DFT results

beta-B2O3 [Cmc21]
functional: PBE
density: 3.02 g/cm³
energy above competing phases: 31 meV/atom
cohesive energy: 6.71 eV/atom
observed: density 3.11 g/cm³ (B2O3-II); B2O3 (phase not stated): cohesive energy 748.81 kcal/mol (single crystal, 0 K)

BiCu2SbSe4 [Pmn21]
functional: r2SCAN
net moment: 0.00 μB/atom

NaAgC2 [P4/mmm]
functional: HSEsol
calculated band gap: 1.83 eV

BiGaO3 [R3c]
functional: r²SCANh
net moment: 0.00 μB/atom

Na3Li(CO3)2 [C2/m]
functional: r2SCAN
binding energy of a hydrogen-like donor: 221.38 meV
orbital radius of a hydrogen-like donor: 4.1 Å
static permittivity that screens a point charge: 9.5

Ga2HfSe4 [P-3m1]
functional: HSE06
calculated least direct gap: 1.88 eV

Zr4NbN5 [C2/m], O_N (next to 6 Zr), 6.67% O doping
functional: r2SCAN
lattice constant a: 10.71 Å
lattice constant b: 3.221 Å
lattice constant c: 7.896 Å
mean distance from the doped site to its 6 nearest neighbours: 2.381 Å
change in volume per atom: 0.222 %

BaAg2GeS4 [I-42m]
functional: r2SCAN
density-of-states mass of the electrons: 0.24 mₑ
electron mass in the lightest direction: 0.21 mₑ
electron mass in the heaviest direction: 0.34 mₑ
electrons' distance to the next band at their edge: 2.08 eV
density-of-states mass of the holes: 0.59 mₑ
hole mass in the lightest direction: 0.50 mₑ

α-Na3SbS4
functional: r²SCANh
calculated least direct gap: 3.15 eV
calculated band gap with spin-orbit coupling: 3.15 eV
density: 2.85 g/cm³
energy above competing phases: -20 meV/atom

Y(CO3)(OH)·H2O [P21]
functional: r²SCAN+rVV10
energy of formation: -1.97 eV/atom

MgCdSe2 [I-42d], Sb substituting for Se, 1 in 16
functional: PBE0
calculated gap between filled and empty levels: 1.159 eV

Rb2LiAsO4 [Cmc21]
functional: PBE
net moment: 0.00 μB/atom

CaNiN [P42/mmc]
functional: PBEsol
calculated band gap: 0.00 eV

KRuAs [P4/nmm]
functional: linear response in PBEsol
electron-phonon coupling λ: 0.19

Sr3SnCl8 [I4/mmm]
functional: r²SCAN+rVV10
calculated Kane energy of the transition across the least direct gap: 2.24 eV

TlAu3S2 [P-3m1]
functional: r²SCAN+rVV10
mean electron mass: 0.30 m_e

NaBiO3 [Fd-3m]
functional: r2SCAN
net moment: 0.00 μB/atom

CdSbO2Cl [Pbcm]
functional: r2SCAN
volume: 17.5 Å³/atom

fcc La [Fm-3m], under biaxial strain of +2% in the (001) plane
functional: PBE
calculated band gap: 0.00 eV
observed: unstrained La (Fm-3m): band gap 0 eV (a metal, no gap)

YNi5P3 [Cmcm]
functional: r2SCAN
density: 6.82 g/cm³
energy above competing phases: 23 meV/atom
cohesive energy: 5.00 eV/atom
states at Fermi level: 0.53 per eV per atom

K2Te [Fm-3m], +1% biaxial strain in the (001) plane
functional: PET-MAD-S 1.6 (machine-learned potential)
volume: 45.7 Å³/atom
observed: unstrained K2Te (Fm-3m): volume 46.50 Å³/atom (diffraction)

HfCu [Pm-3m]
functional: PBE
bulk modulus: 126 GPa

In7N5 [P3m1]
functional: r²SCAN+rVV10
width of the clear window above the lowest plasmon: 0.00 eV
width of the hyperbolic range of photon energy: 0.22 eV
chroma C*: 13
lightness L*: 62
redness a*: -7
yellowness b*: -11

Na2NbVN4 [Pc]
functional: the Bethe-Salpeter equation (on r²SCAN's bands)
binding energy of the lowest singlet exciton by the Bethe-Salpeter equation: 0.269 eV
separation of the lowest singlet from the first that isn't dark: 0.000 meV

rock-salt LaS [Fm-3m], -1.6% biaxial strain in the (001) plane
functional: r2SCAN
lowest optical phonon at the zone centre (negative if imaginary): 254.1 cm⁻¹
resistivity from phonons at 300 K (in the basal plane): 15.67 μΩ cm
resistivity from phonons at 300 K (along c): 18.05 μΩ cm
electron-phonon coupling constant λ: 0.423
electrons' mean free path at 300 K: 7.125 nm
observed: unstrained LaS (NaCl type, Fm-3m): resistivity 30 μΩ cm; unstrained LaS (cubic, Fm-3m): resistivity 25 μΩ cm

ordered Hf0.5Ti0.5O2 [Pmc21], neutral Vac_Hf, relative to the pure elements, supercell of 24 atoms
functional: r²SCAN+rVV10
remark: doubtful: it includes the strain energy of another functional's geometry
defect formation energy: 15.70 eV

LuSbO4 [C2/c]
functional: r2SCAN
net moment: 0.00 μB/atom

α-W, under biaxial strain of +2% in the (111) plane
functional: LDA
volume: 15.9 Å³/atom
observed: unstrained W (Im-3m): volume 15.85 Å³/atom (diffraction)

ilmenite NiTiO3 [R-3], (0001) surface, 9.2 Å film
functional: MACE-MPA-0 (machine-learned potential)
surface energy: 1.27 J/m2

CdIn4Sb4S [R3m]
functional: r²SCAN+rVV10
density: 5.51 g/cm³
energy above competing phases: 36 meV/atom
cohesive energy: 2.90 eV/atom
states at Fermi level: 0.00 per eV per atom

K2PtH6 [Fm-3m]
functional: HSE06
calculated smallest direct gap: 5.188 eV

lautite (CuAsS) [Pnma]
functional: r2SCAN
energy of formation: -0.24 eV/atom
observed: formation enthalpy -64.11 kJ/mol (298 K, EMF with Cu+ solid electrolyte)